DFT results

With DFT (r2SCAN), we obtain for V2TeO7 (P21212) a density of 3.39 g/cc and a cohesive energy (E_coh) of 5.18 eV/atom. With hybrid DFT (HSE06), we obtain for BaSrOsH6 (F-43m) a hole eff. mass (directional harmonic avg.) of 3.867 m₀, a modulus of rigidity (Hill average) of 26.02 GPa, a Young's modulus (Voigt–Reuss–Hill average) of 66.38 GPa, a highest zone-center phonon frequency of the computed cell of 1888 cm⁻¹, an alloy formation enthalpy from the Fm-3m parent compounds Ba2OsH6 and Sr2OsH6 of 13.46 meV/atom and a ν_VRH of 0.276. Calculations on C3H14FInN2O6P2 (P-1) with r²SCAN+rVV10 yield an incompressibility of 31 GPa. Calculations on Sc3CoSi3 (C2/m) with DFT (r2SCAN) yield an average Bader volume per Sc atom of 11.4 Å3, an average Bader volume per Co atom of 15.4 Å3 and an average Bader volume per Si atom of 22.2 Å3. Calculations on BiRhGeO6 (P-31c) with DFT (r2SCAN) yield a main component Vzz of the EFG tensor at Ge of 1.39 ×10²¹ V/m², an electric field gradient asymmetry η at the germanium nucleus of 0.00, a Ge quadrupolar coupling constant CQ (absolute value) of 6.59 MHz, a Ge NQR frequency ν_NQR (highest line) of 1.10 MHz, a main component Vzz of the EFG tensor at O of -8.67 ×10²¹ V/m² and an electric field gradient asymmetry η at the oxygen nucleus of 0.40. With DFT (r2SCAN), we obtain for BaHgIn3 intermetallic (I4mm) a CIELAB lightness L* of 81, a CIE a* of 0.00, a colour coordinate b* of -4 and a metric chroma C*ab of 4. With r²SCAN+rVV10, we obtain for IrTe6Br3 (R-3c) a main component Vzz of the EFG tensor at Te of 55.0 ×10²¹ V/m², an electric field gradient asymmetry η at the tellurium nucleus of 0.59, a main component Vzz of the EFG tensor at Br of -21.3 ×10²¹ V/m², an electric field gradient asymmetry η at the bromine nucleus of 0.22, a Br quadrupolar coupling constant CQ (absolute value) of 159 MHz and a Br NQR frequency ν_NQR (highest line) of 80.1 MHz. Calculations on ordered Ge0.25Si0.75 (P-4m2) ((001) plane strained biaxially by -1.5%) with WC (remark: doubtful: the gap is so narrow that the bands may be crossed or inverted) yield a calculated direct gap Eg,dir of 0.571 eV. Calculations on the calcium aluminum niobium oxide Ca2AlNbO6 (P21/c) with DFT (r2SCAN) yield an electron Fröhlich coupling constant of 3.48, an electron polaron binding energy of 305 meV and an effective longitudinal optical phonon frequency of 83 meV. Calculations on the francium calcium hydride Fr2CaH4 (I4/mmm) with DFT (r2SCAN) (remark: without LO-TO splitting) yield a highest phonon wavenumber at q = 0 (without LO–TO splitting) of 995 cm⁻¹. Calculations on the copper manganese gallium selenide Cu2MnGaSe4 (I-42m) with DFT (r2SCAN) yield a magnetisation μ0M of 0.26 T and a spin polarization at the Fermi level of 100 %. With HSEsol, we obtain for rhombohedral NdAlO3 a V/N of 10.3 Å³ per atom. When NdAlO3 (R-3c) is measured, the volume is 10.69 Å³/atom (diffraction). Calculations on Sr2Pt2In intermetallic (Immm) with DFT (r2SCAN) yield a main component Vzz of the EFG tensor at Sr of -5.72 ×10²¹ V/m², an electric field gradient asymmetry η at the strontium nucleus of 0.57, a Sr quadrupolar coupling constant CQ (absolute value) of 42.2 MHz, a Sr NQR frequency ν_NQR (highest line) of 6.84 MHz, a main component Vzz of the EFG tensor at In of 16.5 ×10²¹ V/m² and an electric field gradient asymmetry η at the indium nucleus of 0.41. Calculations on C14H8S2 (P21/c) with r²SCAN+rVV10 yield an incompressibility of 12 GPa. With DFT-LDA, we obtain for CuHf intermetallic (Pm-3m) a V/N of 15.8 Å³ per atom. With DFT (r2SCAN), we obtain for Zr2Ta intermetallic (C2/m) a Zr 4d orbital occupancy per atom of 3.1, a DOS-weighted average of E − EF over occupied Zr 4d states of -1.51 eV, a Ta 5d orbital occupancy per atom of 4.0 and a DOS-weighted average of E − EF over occupied Ta 5d states of -1.66 eV.